Computed values

Task: estimate the r2SCAN+rVV10 result for C21H14N4 [P-1].
Answer: volume per atom 10.6 Å³/atom

Task: estimate the PBEsol result for SnTi5 [Cmmm].
Answer: volume per atom 17.2 Å³/atom

Q: What does r2SCAN give for chalcopyrite CdGeP2 [I-42d]?
A: The volume per atom is 22.5 Å³/atom.
In experiments on it, the volume is 22.15 Å³/atom (diffraction).

Task: estimate the MS2 result for lithium peroxide [P63/mmc] (initialized in the wurtzite phase).
Answer: volume per atom 9.7 Å³/atom

Q: What does r2SCAN+rVV10 give for C7H8AuBrN2 [P-1]?
A: The volume per atom is 11.1 Å³/atom.
Experiment gives it a volume of 11.68 Å³/atom (100 K, diffraction).

Q: What does r2SCAN give for Cr5B [Pmmm]?
A: The volume per atom is 11.5 Å³/atom.

Task: estimate the r2SCAN result for LaGa2Al [C2/m].
Answer: volume per atom 21.7 Å³/atom

Q: What does r2SCAN give for CuSc3Y3Te2 [P-62m]?
A: The volume per atom is 24.6 Å³/atom.